Simulation summary

| crystal | symmetry | functional | result | observed |
|---|---|---|---|---|
| Y$_3$Rh$_3$Ga$_8$ | Immm, orthorhombic | r2SCAN | shear modulus 56 GPa; Young's modulus 143 GPa | - |
| MnAl$_2$ | Cmcm, orthorhombic | r2SCAN | shear modulus 83.4 GPa; Young's modulus 196 GPa; Poisson ratio 0.18; density 4.27 g/cm³; hydrostatic bulk modulus 101 GPa; universal anisotropy index 0.32 | - |
| Co$_4$AgZn$_5$ | P4/mmm, tetragonal | PBEsol | shear modulus 49 GPa; Young's modulus 133 GPa | - |
| Ti$_4$NbIn$_3$ | I4/mmm, tetragonal | r2SCAN | shear modulus 49 GPa; Young's modulus 129 GPa | - |
| BaNiCuZn | R3m | r2SCAN | shear modulus 20.9 GPa; Young's modulus 56.0 GPa; Poisson ratio 0.34; density 6.31 g/cm³; hydrostatic bulk modulus 56.3 GPa; universal anisotropy index 2.3 | - |
| MnFe2Al3 | Pmmm | r2SCAN | shear modulus 73 GPa | - |
| dehydroxylated pyrophyllite (Al$_2$Si$_4$O$_{11}$) | P$\bar{1}$, triclinic | r²SCAN+rVV10 | shear modulus 38.0 GPa; Young's modulus 93.3 GPa; Poisson ratio 0.23; density 2.62 g/cm³; hydrostatic bulk modulus 42.7 GPa; universal anisotropy index 4.1 | - |
| YPdGa$_6$ | P4/mmm, tetragonal | r2SCAN | shear modulus 19.0 GPa; Young's modulus 53.3 GPa; Poisson ratio 0.40; density 6.96 g/cm³; hydrostatic bulk modulus 88.4 GPa; universal anisotropy index 0.20 | - |
| Y$_2$Au$_3$InAl$_4$ | P$\bar{4}$m2, tetragonal | r2SCAN | shear modulus 41.8 GPa; Young's modulus 111 GPa; Poisson ratio 0.32; density 8.23 g/cm³; hydrostatic bulk modulus 103 GPa; universal anisotropy index 0.26 | - |
| Sc$_4$CoRu$_2$Sn | R$\bar{3}$m, rhombohedral | r2SCAN | shear modulus 51.9 GPa; Young's modulus 136 GPa; Poisson ratio 0.31; density 6.61 g/cm³; hydrostatic bulk modulus 118 GPa; universal anisotropy index 0.19 | - |
| SrNiC2 | P41 | r2SCAN | shear modulus 68 GPa; Young's modulus 168 GPa | - |
| ScF3 | P6/mmm | r2SCAN | shear modulus 36.6 GPa; Young's modulus 93.9 GPa; Poisson ratio 0.28; density 2.37 g/cm³; hydrostatic bulk modulus 71.4 GPa; universal anisotropy index 3.0 | ScF3 (Pm-3m): density 2.53 g/cm³ (293 K), bulk modulus 60 GPa (powder, high-pressure diffraction in silicone oil) |
| Mg$_2$Au$_2$Zn | Immm, orthorhombic | r2SCAN | shear modulus 22.6 GPa; Young's modulus 62.4 GPa; Poisson ratio 0.38; density 9.12 g/cm³; hydrostatic bulk modulus 82.0 GPa; universal anisotropy index 1.9 | - |
| YInSe$_2$ | R3m, rhombohedral | r²SCAN+rVV10 | shear modulus 20.7 GPa; Young's modulus 53.2 GPa; Poisson ratio 0.29; density 5.32 g/cm³; hydrostatic bulk modulus 41.2 GPa; universal anisotropy index 0.18 | - |
| MgHf$_2$N | Cmcm, orthorhombic | r2SCAN | shear modulus 74 GPa; Young's modulus 184 GPa | - |
| CaGa$_2$S$_4$ | Fddd, orthorhombic | r2SCAN | shear modulus 27.1 GPa; Young's modulus 68.2 GPa; Poisson ratio 0.26; density 3.31 g/cm³; hydrostatic bulk modulus 45.7 GPa; universal anisotropy index 0.83 | - |